Simulation summary

| crystal | symmetry | system | theory | formation energy from the elements [eV per atom] | lab value |
|---|---|---|---|---|---|
| Ba2Ti2Nb3O9 | P4/mmm | - | DFT (r2SCAN) | -2.97 | - |
| Li4MgN2 | R3m | - | DFT (r2SCAN) | -0.57 | - |
| Y2H4Te | P-3m1 | - | r2SCANh | -0.83 | - |
| ScCo2 | P6_3/mmc | - | DFT (r2SCAN) | -0.27 | ScCo2 (Fd-3m): formation enthalpy = -97.5 kJ/mol (by direct synthesis calorimetry) |
| magnesium metagermanate | R-3c | - | PBEsol+D3(BJ) | -2.15 | MgGeO3 (phase not stated): formation enthalpy = -2.5046 eV/atom (298 K) |
| Lu3YB4 | P-6m2 | - | DFT (r2SCAN) | -0.53 | - |
| Nb3Co3Sb4 | I-43d | - | DFT (r2SCAN) | -0.11 | - |
| CSi7 | R3 | - | PET-OMat-S (machine-learned potential) | 0.27 | - |
| BaFe2N2 | I4/mmm | - | DFT (r2SCAN) | -0.34 | - |
| Ca2SbF4 | R-3m | - | DFT (r2SCAN) | -3.60 | - |
| KAuMoO4 | C2/c | - | r2SCAN+rVV10 | -1.69 | - |
| WNbC2 | Imm2 | - | SevenNet-0 (machine-learned potential) | -0.12 | - |
| D022 niobium trialuminide | - | - | DFT (r2SCAN) | -0.48 | - |
| BaBeAs2 | I4/mmm | - | r2SCAN+rVV10 | -0.82 | - |
| D022 NbPd3 | I4/mmm | - | DFT (r2SCAN) | -0.44 | - |
| BaTaPN4 | I-4 | - | DFT (r2SCAN) | -1.20 | - |
| HS2O3Cl3 | P1 | - | r2SCAN+rVV10 | -0.62 | - |
| TiTcCo | Ima2 | - | DFT (r2SCAN) | -0.19 | - |
| osmium tetraphosphide | C2/m | NM calculation | DFT (r2SCAN) | -0.43 | - |
| 1:2 ordered perovskite barium zinc tantalum oxide | - | - | r2SCANh | -3.12 | - |
| Ba2SrI6 | I4/mmm | - | r2SCAN+rVV10 | -2.00 | - |
| PbCu(OH)4·H2O | P1 | - | DFT (r2SCAN) | -0.99 | - |
| CsHBr2 | Cmce | - | r2SCAN+rVV10 | -1.17 | - |
| A15 V3Au | Pm-3n | - | DFT-PBEsol | -0.09 | - |
| ZrCoAs | F-43m | - | DFT (LDA) | -1.00 | - |
| LaPd2Ge2 | I4/mmm | - | PET-OMAD-S (machine-learned potential) | -0.89 | - |
| La(CN2)Cl | Pnma | - | DFT (r2SCAN) | -1.47 | - |
| IrSi3P3 | P1 | - | r2SCAN+rVV10 | -0.42 | - |
| Na5Tl2Cl7 | Cmmm | - | r2SCAN+rVV10 | -1.84 | - |
| Sr3MgCoO6 | Cmcm | - | r2SCAN+U | -2.52 | - |
| Ba4CoO5 | P4/nmm | - | r2SCAN+U | -2.52 | - |
| vanadium(III) oxyhydroxide | P2_1/c | - | r2SCAN+rVV10 | -2.12 | - |